CrBr3 (R-3, rhombohedral BiI3 type, for Cr) by measurement -> ordered moment 2.83 μB
CsMnSb (P4/nmm, powder, for Mn, 10 K) by measurement -> ordered moment 4.31 μB
NaMnFeF6 (P321, powder, for Fe, 2 K) by measurement -> ordered moment 4.42 μB
Cu2FeSiS4 (Pmn21, give or take 0.1, at 2 K, by neutron diffraction, on a powder, for Fe) by measurement -> ordered moment 2.9 μB
DySb (Fm-3m, at 6 K, for Dy) by measurement -> ordered moment 9.5 μB
LiCrSi2O6 (P21/c, powder, monoclinic pyroxene, low-temperature, for Cr) by measurement -> ordered moment 2.06 μB
CrAs (Pnma, by neutron diffraction, for Cr) by measurement -> ordered moment 1.7 μB